Computed values

| crystal | space group | system | functional | result | measured |
|---|---|---|---|---|---|
| Ba₂Rh₂Zn | R-3m | -2.4% (0001) biaxial strain | optB88-vdW | density of electronic states g(E) within roughly 0.2 eV on either side of the Fermi level 1.024 states/eV per atom | - |
| Ru | - | - | MS2 | density of electronic states g(E) within roughly 0.2 eV on either side of the Fermi level 0.781 states/eV per atom; energy relative to fcc -113.1 meV atom⁻¹ | - |
| SrMg₄Ge₃ | P4/mmm | - | LDA | density of electronic states g(E) within roughly 0.2 eV on either side of the Fermi level 0.199 states/eV per atom | - |
| K₂AuBr₂Cl₂ | Cmmm | -1.5% (001) biaxial strain | PBEsol | density of electronic states g(E) within roughly 0.2 eV on either side of the Fermi level 0.395 states/eV per atom; strain energy 1.288 meV atom⁻¹; half-trace of the in-plane stress tensor (compression negative) -0.518 GPa | - |
| TaP | Cmcm | -1% (001) biaxial strain | LDA | density of electronic states g(E) within roughly 0.2 eV on either side of the Fermi level 0.430 states/eV per atom; mean Fermi speed 4.650 10⁵ m/s; strain energy 4.611 meV atom⁻¹; half-trace of the in-plane stress tensor (compression negative) -5.201 GPa | - |
| HfNbSi₂CGe₃ | Cm | - | r2SCAN | density of electronic states g(E) within roughly 0.2 eV on either side of the Fermi level 0.320 states/eV per atom | - |
| anti-rutile Ti₂N | - | +1.5% [110] uniaxial strain, lateral dimensions fixed | r2SCAN-L | density of electronic states g(E) within roughly 0.2 eV on either side of the Fermi level 0.497 states/eV per atom; strain energy 3.178 meV atom⁻¹; uniaxial tensile stress (negative in compression) 5.776 GPa | - |
| alpha-ZrSi | - | (110) surface, 6.6 Å thin film | r2SCAN+SOC | density of electronic states g(E) within roughly 0.2 eV on either side of the Fermi level 0.413 states/eV per atom | - |
| Si3C | P-3m1 | - | r2SCAN | density of electronic states g(E) within roughly 0.2 eV on either side of the Fermi level 0.154 states/eV per atom | - |
| WRu₂Ag | Ama2 | in the unit cell of WRu₂Ir | PBEsol | density of electronic states g(E) within roughly 0.2 eV on either side of the Fermi level 0.754 states/eV per atom | - |
| Ta₂WMoN₄ | P3m1 | at 2 GPa | LDA | density of electronic states g(E) within roughly 0.2 eV on either side of the Fermi level 0.291 states/eV per atom | - |
| AgInTe₂ | R3m | - | r2SCAN | density of electronic states g(E) within roughly 0.2 eV on either side of the Fermi level 0.135 states/eV per atom; Voigt–Reuss–Hill shear modulus 11.30 GPa; modulus of elasticity (Hill average) 30.92 GPa; relative energy vs. the I-42d polymorph 62.85 meV atom⁻¹; ν_H 0.368; polycrystalline longitudinal sound velocity 3.059 km s⁻¹ | AgInTe2 (I-42d): longitudinal speed of sound 3.12 km/s (at room temperature, by ultrasonic pulse-echo, on a polycrystal) |
| Mg₂Zr₂Ti | I4/mmm | - | LDA | density of electronic states g(E) within roughly 0.2 eV on either side of the Fermi level 0.629 states/eV per atom | - |
| Sn₂Si₇C | R3m | +0.75% (0001) biaxial strain | r2SCAN+SOC | density of electronic states g(E) within roughly 0.2 eV on either side of the Fermi level 0.074 states/eV per atom | - |
| ZrAg₃ | P6₃/mmc | - | WC | density of electronic states g(E) within roughly 0.2 eV on either side of the Fermi level 0.855 states/eV per atom | - |
| V₃Cr | P4/mmm | - | mBEEF | density of electronic states g(E) within roughly 0.2 eV on either side of the Fermi level 1.419 states/eV per atom; mean Fermi speed 3.711 10⁵ m/s | - |